Calculated properties

LaYNi₂Te₅ (P2₁/m) by r2SCAN+rVV10 -> volume 26 Å³ per atom
Pb₃SnHg₂Te₆ (P3m1) by PET-OMat-S (machine-learned potential) -> volume 33 Å³ per atom
Ba₂Lu₂O₅ (P4/mmm), P = 8 GPa by PBEsol -> volume 16 Å³ per atom
ordered Ge₁.₅Si₁.₅N₄ (R3), biaxially strained by -0.75% in the (0001) plane by PBEsol -> volume 10 Å³ per atom
Na2CeTiCl8 (P2/m) by r2SCAN+U+rVV10 -> volume 26 Å³ per atom
Zr₂MoRh (Fm3̄m) by r²SCAN -> volume 18 Å³ per atom
tetragonal LaOCl by AM05 -> volume 19 Å³ per atom; vs experiment: volume 19.47 Å³/atom (293 K, diffraction)
NiPS₃ (C2/m), uniaxial strain ε = +1% along [100] by rev-vdW-DF2 -> volume 18 Å³ per atom
BiTiWO₆ (C2) by r2SCAN+U -> volume 13 Å³ per atom
Hf₈Rh₂AgAu (I4/mmm), biaxially strained by -2% in the (110) plane by PBEsol -> volume 19 Å³ per atom
BeSeO₄ (I4̄) by LDA -> volume 12 Å³ per atom
FeAl₃N₄ (P4̄3m) by r²SCAN -> volume 11 Å³ per atom
CoPd₃ (P4/mmm), biaxially strained by +1% in the (001) plane by HSE06 -> volume 15 Å³ per atom
TiCrGe (Pnma) by r²SCAN -> volume 15 Å³ per atom
Mg₃HfIr₄ (P4/mmm) by r²SCAN -> volume 15 Å³ per atom
Ti₃NbMn (C2/m) by r²SCAN -> volume 16 Å³ per atom
Tl2Ce2PaS6 (C2/m) by r2SCAN+rVV10 -> volume 30 Å³ per atom
HfTi₄MoSi₄ (P4/m), uniaxial strain ε = -1.2% along [110] by PBEsol -> volume 15 Å³ per atom
Ca₅VO₆ (C2/m) by r2SCAN+U -> volume 13 Å³ per atom
DyZnPO (R3̄m) by r²SCAN -> volume 16 Å³ per atom
Y4Co4Al (C2/m) by r²SCAN -> volume 20 Å³ per atom
SrPd₄Bi (F4̄3m) by r²SCAN -> volume 19 Å³ per atom
LiFeAs (P4/nmm) by r²SCAN -> volume 16 Å³ per atom; vs experiment: volume 14.94 Å³/atom (100 K, diffraction)
BiCu₂F₈ (I222) by r2SCAN+U -> volume 13 Å³ per atom
Ta₂NbAl₅ (I4/mmm) by r²SCAN -> volume 16 Å³ per atom
Pd₆Si (P4/mmm) by PET-OMat-S (machine-learned potential) -> volume 15 Å³ per atom
Ba2TlTaO6 (Fm-3m) by r2SCAN+D3(BJ)-ATM -> volume 15 Å³ per atom
Pt₂Co₅Al₇ (P2/m) by BEEF-vdW -> volume 13 Å³ per atom
MgIrAgZn (F4̄3m) by r²SCAN -> volume 15 Å³ per atom
MoNi₃Pt₄ (I4/mmm) by r²SCAN -> volume 14 Å³ per atom
spinel Na₂WO₄ by LDA -> volume 13 Å³ per atom; vs experiment: volume 13.59 Å³/atom (298 K, diffraction)
InPSTe₂ (Imm2) by PBEsol -> volume 25 Å³ per atom